Calculated properties

Compound, Symmetry, System, Method, Result, experimental value
CaMn2Sb2, I4/mmm, -, r2SCAN+rVV10, maximum magnetic moment on an individual atom 4.04 μB; μ_0M_s 0.00 T; FM stabilisation energy against the most favourable competing order -278 meV per magnetic atom, "CaMn2Sb2 (P-3m1): ordered moment 3.46 μB (for Mn, neutron diffraction)"
Li3Fe2(PO4)3, R-3, -, r2SCAN+U, computed smallest direct gap 2.75 eV, -
AcSe2Tl, No. 166, -, r²SCAN, optical permittivity ε_opt 6.44; lowest optical phonon frequency at Γ 36 cm^-1; phonon ω_max 171 cm^-1, -
AsB, No. 216, in the unit cell of BP, r²SCAN, low-frequency dielectric constant 9.1, -
Zr5Ir3N, P63/mcm, -, "a learned potential, Reuss's bound at 300 K, on a structure that the potential relaxed and DFT didn't", bulk modulus in the Reuss approximation at room temperature computed with a machine-learned force field 192 GPa, -
Al Σ11(113) with Ca, -, -, PBE, γGB -0.036 J/m2; segregation energy E_seg -0.553 eV per solute; segregation energy for the most loosely bound solute -0.553 eV; grain boundary expansion 0.994 Å, -
K2O3Si, No. 12, -, r2SCAN+rVV10, ρ_calc 2.54 g cm⁻³; ΔE vs. competing phases 130 meV atom⁻¹; E_coh 4.99 eV/atom, K2O3Si (orthorhombic): density 2.417 g/cm³
AuNaTe, No. 11, -, r2SCAN+rVV10, lowest optical phonon frequency at Γ 30 cm^-1; highest optical phonon frequency for q → 0 including the nonanalytic term 203 cm^-1, -
Na2Te, Fm-3m, +1.6% uniaxial strain along [110], PBE, average volume per atom 33.6 Å^3/atom, unstrained Na2Te (Fm-3m): volume 32.60 Å³/atom (diffraction)
AlB3N4, Cm, -, PBEsol, B0 308 GPa, -
Hf2O9SnSr3, No. 123, under +5.4% shear between [110] and [001], PBE, mean NN distance 2.219 Å; shortest O–neighbor distance in the first coordination shell 2.046 Å; maximum first-shell bond length around oxygen 2.069 Å, -
CuInS4Sn, No. 74, -, r²SCAN, ρ_calc 4.85 g cm⁻³; ΔE vs. competing phases -17 meV atom⁻¹; E_coh 3.65 eV/atom, "CuInS4Sn (cubic, Fd-3m): density 4.86 g/cm³ (direct density measurement)"
AlAsIn2P2, No. 119, -, PBEsol, mh* (harmonic average over directions) 0.158 mₑ; shear modulus (VRH average) 33.52 GPa; aggregate Young's modulus Y (VRH) 86.56 GPa; elastic stiffness constant C11 122.8 GPa; elastic stiffness constant C12 32.38 GPa, -
Tm4RhHg3, Im-3m, -, r²SCAN, E_f -0.65 eV/atom, -
AsCsMoO6, No. 62, -, "r2SCAN with independent particles and HSE06's gap, at long wavelengths", static birefringence Δn (IPA) 0.082; static refractive index in the independent-particle approximation 2.19, -
CHfNTa, No. 156, -, PET-OMat-S (machine-learned potential), E_f -1.12 eV/atom, -